{"compound": "potarite (HgPd)", "space_group": "P4/mmm, tetragonal", "experiment": "density = 15.09 g/cm³ (potarite, calculated from cell, X-ray)", "method": "r²SCAN", "mass per unit volume [g cm⁻³]": 14.57, "formation energy with respect to competing phases [meV atom⁻¹]": -34, "cohesive energy [eV/atom]": 2.51, "DOS at the Fermi level [per eV per atom]": 0.25}
{"compound": "tetragonal Ge2Si", "space_group": "I41/amd, tetragonal", "system": "+2% biaxial strain in the (001) plane", "method": "PET-OMAD-S (machine-learned potential)", "E(ε) − E(0) [meV atom⁻¹]": 6.208, "average in-plane stress (tensile positive) [GPa]": 2.249}
{"compound": "trigonal Ba-Sn compound BaSn2", "space_group": "P-3m1, trigonal", "method": "GGA-PBE", "mass per unit volume [g cm⁻³]": 5.70, "formation energy with respect to competing phases [meV atom⁻¹]": -14, "cohesive energy [eV/atom]": 3.34, "DOS at the Fermi level [per eV per atom]": 0.06}
{"compound": "M-TaYO4", "experiment": "formation enthalpy = -2067 kJ/mol (powder, 298 K, oxide melt solution calorimetry)", "method": "r²SCAN", "formation energy [eV/atom]": -3.56}
{"compound": "C–Si in Al24Ga12N36", "method": "VASP (PBE+U)", "transition level referenced to the VBM [eV]": 0.7196, "log10(cp) [cm³/s]": -7.09, "radiative capture coefficient Cn [10⁻¹³ cm³/s]": 3.20}
{"compound": "orthorhombic lanthanum magnesium iodide (LaMg2I7)", "space_group": "Cmcm, orthorhombic", "method": "HSE06+D3", "calculated band gap [eV]": 2.58}
{"compound": "Cu3Au-type Ir3Hf", "system": "+2.4% biaxial strain in the (001) plane, other dimensions held", "method": "r²SCAN", "calculated band gap [eV]": 0.00}
{"compound": "tetragonal ordered Mg0.5Zn0.5O", "space_group": "P-4m2, tetragonal", "system": "+1.5% biaxial strain in the (001) plane, other dimensions held", "method": "GGA-PBE", "static relative permittivity": 8.2}